Formula  Symmetry  Functional  Remark  Result  measured
monoclinic Cu<sub>2</sub>ZnSiSe<sub>2</sub>S<sub>2</sub>  C2  HSE06  -  computed least direct gap 2.06 eV  -
cubic Cs<sub>2</sub>Zn<sub>3</sub>Sn<sub>2</sub>Bi<sub>6</sub>  I-43m  HSE06  -  computed least direct gap 0.59 eV  -
BaFeSi4O10  P4/ncc  HSE06  -  computed least direct gap 4.47 eV  -
orthorhombic ordered In<sub>0.25</sub>Al<sub>0.75</sub>As  Pmn2<sub>1</sub>  HSE06  -  computed least direct gap 2.21 eV  -
rhombohedral ordered CsMg<sub>0.5</sub>Zn<sub>0.5</sub>Cl<sub>3</sub>  R-3m  HSE06  -  computed least direct gap 4.99 eV; computed band gap with spin-orbit coupling 4.99 eV  -
triclinic C<sub>10</sub>H<sub>12</sub>ClCuNO<sub>4</sub>  P-1  r²SCAN+rVV10  -  computed least direct gap 1.59 eV  -
orthorhombic SrZnS<sub>2</sub>  Pnma  HSE06  -  computed least direct gap 3.73 eV; computed band gap with spin-orbit coupling 3.72 eV  -
monoclinic PaTiBr<sub>6</sub>  C2/m  r²SCAN+U+rVV10  -  computed least direct gap 1.09 eV; computed band gap with spin-orbit coupling 0.92 eV  -
monoclinic Cu2GeS3  Cc  r2SCAN  -  computed least direct gap 0.43 eV  band gap = 1.65 eV (powder, 295 K, quantum-efficiency edge)
monoclinic C<sub>10</sub>H<sub>14</sub>Cl<sub>3</sub>NO<sub>5</sub>  P2<sub>1</sub>  HSE06  -  computed least direct gap 4.89 eV; computed band gap with spin-orbit coupling 4.89 eV  -
rhombohedral TbHoN<sub>2</sub>  R-3m  HSE06  4f levels left out  computed least direct gap 1.26 eV  -
Ba2EuReO6  Fm-3m  HSE06  -  computed least direct gap 0.44 eV  -
triclinic C<sub>16</sub>H<sub>14</sub>BrNO<sub>2</sub>S<sub>2</sub>  P-1  HSE06  -  computed least direct gap 2.94 eV; computed band gap with spin-orbit coupling 2.87 eV  -
trigonal RaSr<sub>2</sub>As<sub>2</sub>  P-3m1  HSE06  -  computed least direct gap 2.05 eV; computed band gap with spin-orbit coupling 1.94 eV; computed least direct gap with spin-orbit coupling 2.01 eV  -
tetragonal FrAuCl<sub>3</sub>  I4/mmm  HSE06  -  computed least direct gap 1.13 eV; computed band gap with spin-orbit coupling 1.07 eV; computed least direct gap with spin-orbit coupling 1.10 eV  -
tetragonal Cu<sub>2</sub>BeBr<sub>4</sub>  I-42m  HSE06  -  computed least direct gap 3.62 eV; computed band gap with spin-orbit coupling 3.60 eV  -